Calculated properties

Formula & Symmetry & Case & Method & Remark & Result & measured \\
\hline
KHf$_2$Ni$_2$BiSb$_2$ & P3m1 & - & r2SCAN & - & magnetic moment 0.00 μB per atom & - \\
SrGdO(BO$_3$) & Pnma & - & r2SCAN & - & distance to the next valence band of its spin 0.00 eV & - \\
Li$_4$Zn$_2$SiGeS$_8$ & C2 & - & PBEsol & - & mean distance from Si to its 4 nearest neighbours 2.138 Å; mean distance from Ge to its 4 nearest neighbours 2.223 Å & - \\
Ca$_2$AgAu$_3$Zn$_4$ & P$\bar{4}$m2 & - & r2SCAN & - & unscreened plasma energy of free electrons 5.29 eV; least unscreened plasma energy over polarisations 4.25 eV; lowest plasmon 8.31 eV; plasmonic quality −ε1/ε2 at 633 nm 1.7; sunlight absorbed by an opaque piece 22 %; daylight through a 10 nm film 34 % & - \\
Mg$_2$Y & I4/mmm & - & OFR2 & - & volume 25.2 Å³ per atom & Mg2Y (P63/mmc): volume = 25.65 Å³/atom (diffraction) \\
monoclinic GeAs & C2/m & - & HSE06 & - & calculated band gap 0.95 eV & band gap = 0.8 eV (monoclinic layered, single crystal, 77 K, scanning tunnelling spectroscopy) \\
pyrochlore bismuth iridate (111) on trigonal magnesium bromide (0001) & - & - & r2SCAN+rVV10 with HSE06 band edges & this method failed a lab check: a barrier's change between two metals on one substrate & electron barrier 0.633 eV; hole barrier 4.83 eV & - \\
TbK$_3$Cl$_6$ & P2$_1$/c, monoclinic & - & r2SCAN+rVV10 shifted to the HSE06 gap & 4f levels left out & onset of direct absorption at 1 per μm 6.96 eV; calculated onset above band gap 0.02 eV; onset of direct absorption at 10 per μm 7.07 eV; direct absorption at 589 nm 0.00 per μm; efficiency of an ideal solar cell 0.5 μm thick by direct absorption 0.0 % & - \\
beta-ferrous molybdate & - & - & r2SCAN+U & - & volume 13.8 Å³ per atom & - \\
La$_2$Mg$_2$Sb$_3$ & R$\bar{3}$m & - & r2SCAN+rVV10 & - & density 5.38 g/cm³; energy above competing phases -34 meV/atom; cohesive energy 4.00 eV/atom; states at Fermi level 0.26 per eV per atom & - \\
MgCd$_3$SSe$_3$ & Cm & (010)-oriented surface, 10.6 Å film & PBEsol & - & calculated smallest direct gap 1.739 eV & - \\
Co$_7$Pt & Fm$\bar{3}$m & - & r2SCAN & - & states at the Fermi level 0.81 per eV per atom & - \\
calcium zinc oxysulfide & Pca2$_1$ & - & r2SCAN shifted to the HSE06 gap & - & refractive index at long wavelengths 2.03; electronic permittivity 4.14; refractive index at 589 nm 2.10; birefringence at long wavelengths 0.054; birefringence at 589 nm 0.058; Abbe number 23 & - \\
ZrTaHf$_6$ & Amm2 & - & OFR2 & - & formation energy 0.09 eV per atom & - \\
Nb$_3$NiB$_7$ & Cmcm & - & r2SCAN & - & unscreened plasma energy of free electrons 3.89 eV; least unscreened plasma energy over polarisations 3.66 eV; lowest plasmon 23.36 eV; plasmonic quality −ε1/ε2 at 633 nm 0.12; sunlight absorbed by an opaque piece 39 %; daylight through a 10 nm film 19 % & - \\
Lu2SiO5 & P21/c & (100) surface, ending in O over LuO, from the bulk band edges & HSE06 & - & surface electron affinity 0.87 eV & - \\
HfZr$_2$Sb$_3$ & Cmcm & - & r2SCAN & - & formation energy -0.76 eV per atom & - \\
YZrFe$_2$Ge$_2$C & Cm & - & r2SCAN & - & elastic constant (C44) 114 GPa; elastic constant (C55) 72.6 GPa; elastic constant (C66) 78.0 GPa; elastic constant (C15) 16.0 GPa; elastic constant (C25) 0.3 GPa; elastic constant (C35) -10.2 GPa & - \\
Mn$_3$Ta$_2$O$_8$ & I4$_1$/a & (101)-oriented surface & r2SCAN+U & - & surface energy 1.09 J/m² & - \\
dizinc titanate & Fd$\bar{3}$m & - & HSE06 & - & electronic permittivity 4.24; refractive index 2.06; birefringence 0.000; reflectance below the gap 0.120; electronic polarisability 9.31 Å³ per formula unit & refractive index = 2.17 (at 589 nm) \\
LiBaHf$_2$F$_{11}$ & I4/m & - & r2SCAN shifted to the HSE06 gap & - & onset of direct absorption at 1 per μm 9.16 eV; calculated onset above band gap 0.11 eV; onset of direct absorption at 10 per μm 9.43 eV; direct absorption at 589 nm 0.00 per μm; efficiency of an ideal solar cell 0.5 μm thick by direct absorption 0.0 % & - \\
TaCoAu & Cmcm & - & r2SCAN & - & quadrupole coupling size (Co) 37.0 MHz; highest NQR line (Co) 7.64 MHz & - \\
RuCo$_2$Ni$_2$ & C2/m & (001)-oriented surface, 10.6 Å film & r2SCAN & - & mean distance to the nearest neighbour 2.444 Å; distance between the film's outermost nuclei 9.554 Å; shortest distance between two atoms 2.417 Å & - \\
diamond cubic Si & Fd-3m & interstitial N next to interstitial N & HSE06 & - & binding energy (positive if they attract) (Fermi level at the valence band's top) 3.00 eV; binding energy (positive if they attract) (Fermi level at mid-gap) 4.00 eV; binding energy (positive if they attract) (Fermi level at the conduction band's bottom) 3.44 eV; binding energy (positive if they attract) (between neutral defects) 4.00 eV & - \\
HfTi$_2$Ni$_4$Sb$_4$ & I$\bar{4}$2m & - & r2SCAN & - & bulk over shear modulus 1.80; longitudinal sound speed 5.20 km/s; transverse sound speed 2.94 km/s; mean sound speed 3.27 km/s; Debye temperature 366 K; minimum lattice thermal conductivity 0.87 W/(m K) & - \\
C$_{10}$H$_6$N$_2$O$_4$ & C2/c & - & r2SCAN+rVV10 & - & electrons per atom (filled shells, N 2p) 2.6; band centre from the valence band top (filled shells, N 2p) -6.28 eV & - \\
TaCo$_3$Si$_5$ & Imm2 & - & PBEsol & - & formation energy -0.52 eV per atom & - \\
NbIrSe$_4$ & Cm & - & r2SCAN and r2SCAN+rVV10 & - & static dielectric constant 20.9 & - \\
Ra$_2$UO$_3$N & Immm & - & r2SCAN & - & electrons per atom (filled shells, N 2p) 4.0; band centre from the valence band top (filled shells, N 2p) -2.42 eV & - \\
Cr$_3$MnRh$_4$ & I4/mmm & - & r2SCAN & - & calculated band gap 0.00 eV & - \\
Y(HCO2)3 & R3m & - & r2SCAN & - & volume 9.4 Å³ per atom & - \\
Ru$_6$CoCu & Pm$\bar{3}$ & - & MACE-MPA-0 (machine-learned potential) & - & formation energy 0.45 eV per atom & - \\